First-principles data

Crystal & Symmetry & System & observed & Theory & Remark & Result \\
\hline
Sn7Ge2Si7 & P2 & - & - & optPBE-vdW & - & near-Fermi-level density of states (DOS, window half-width ≈ 0.4 eV) 0.060 states/eV per atom \\
LaAu & Pnma & - & - & vdW-DF-cx & - & V/N 26.6 Å³ per atom \\
Ta-Nb-W compound Ta4NbW & C2/m & +1.6% equibiaxial strain in (010), other strain components zero & - & optB86b-vdW & - & theoretical electronic band gap 0.00 eV \\
CrAlB (chromium aluminum boride) & Cmcm & - & - & r²SCAN & - & nearest-neighbour B–B distance 1.73 Å; nearest-neighbour Al–B distance 2.19 Å; nearest-neighbour Cr–B distance 2.20 Å \\
N2TeS2 & C2/m & - & - & r2SCAN+rVV10 & - & E_form 0.05 eV per atom \\
YInSe3 (yttrium indium selenide) & P3m1 & for T = 600 K & - & r2SCAN+rVV10 & - & median group velocity vg of the heat carriers in the most thermally resistive direction 1.1 km s⁻¹; median τph (heat carriers, lowest-κ direction) 22 ps \\
Ba3PbBr4F4 & P4mm & - & - & r2SCAN+rVV10 & - & V/N 24.1 Å³ per atom \\
monoclinic samarium niobate & - & - & - & r2SCAN+rVV10 & - & E_form -3.49 eV per atom \\
HfCoGe2 & P4/nmm & +3% biaxial strain in the (110) plane & - & PET-OMat-S (machine-learned potential) & - & lowest zone-centre optic mode frequency (negative when imaginary) 78.18 cm⁻¹ \\
RbZnScSe3 (rubidium zinc scandium selenide) & Cmcm & - & - & r2SCAN+rVV10 & - & average Bader volume of Rb 27.4 Å³; average Bader volume of Zn 13.5 Å³; average Bader volume of Sc 10.8 Å³; average Bader volume of Se 34.7 Å³ \\
monoclinic cadmium metasilicate & - & - & volume = 12.62 Å³/atom (293 K, diffraction) & GGA-PBEsol & - & V/N 12.7 Å³ per atom \\
Zr2CdC (zirconium cadmium carbide) & P63/mmc & - & - & PET-OMat-S (machine-learned potential) & without LO-TO splitting & highest-frequency Γ mode without LO–TO splitting 561 cm⁻¹ \\
RbDyO2 (rubidium dysprosium oxide) & R-3m & Dy_i center & - & r2SCAN with HSE06 band edges & further charges may be stable & PL band width W(300 K) for hole capture by the +1 state 0.46 eV \\
Sc2GeP & R-3m & - & - & r²SCAN & - & hyperbolic bandwidth 0.07 eV; interband ε2 averaged over 800–2500 nm 21 \\
Zr2InC MAX phase & - & - & - & r²SCAN & - & V/N 18.4 Å³ per atom \\
Cu2AlGaO4 (copper aluminum gallium oxide) & P2/m & periodic 1/1 multilayer & - & HSE & - & mass per unit volume 5.703 g/cm^3; mean nearest-neighbour distance 1.879 Å; a 5.063 Å; b-axis length 2.916 Å; unit cell dimension c 5.921 Å; β (conventional cell) 106.5 ° \\
YZnAsO & P4/nmm & - & - & r2SCAN+rVV10 & - & E_form -2.06 eV per atom \\
Ca-La-Rh compound CaLaRh & R-3m & - & - & r2SCAN+rVV10 & metallic, and in good metals electrons carry most of the heat & ratio of bulk modulus to shear modulus 2.73; longitudinal elastic wave velocity (vl) 2.93 km s⁻¹; S-wave velocity VS 1.45 km s⁻¹; mean acoustic wave velocity 1.63 km s⁻¹; Debye temperature 154 K; theoretical minimum κL 0.33 W/(m K) \\
La2BiO2(101) deposited on NiB(111) & - & - & - & r2SCAN+rVV10 & - & interface separation energy 1.93 J m-2; minimum interfacial distance 1.41 Å; interfacial contact potential -3.65 eV \\
TlHgCl3 (thallium mercury chloride) & Pnma & (001)-oriented surface, 13.9-Å-thick slab & - & r²SCAN & - & surface electron affinity χ 3.47 eV \\
BaCr(PO4)2 & C2/m & (11-2)-oriented surface, terminated by O over O and 2 O, from the bulk band edges & - & r²SCAN & - & surface electron affinity χ 6.89 eV \\
In4Se3S & Pm & ultrathin sheet, 1L nanosheet & - & rVV10 & doubtful & surface ionization energy 6.22 eV \\
Ba-Rh-Au-Sn compound Ba8RhAu2Sn & P2/m & - & - & r²SCAN & - & number of electrons in occupied 5s states per Sn atom 1.8; DOS-weighted average of E − EF over occupied Sn 5s states -6.61 eV; number of electrons in occupied 5p states per Sn atom 4.2; DOS-weighted average of E − EF over occupied Sn 5p states -1.12 eV \\
AuInTe (gold indium telluride) & P3m1 & - & - & r2SCAN+rVV10 & - & V/N 24.7 Å³ per atom \\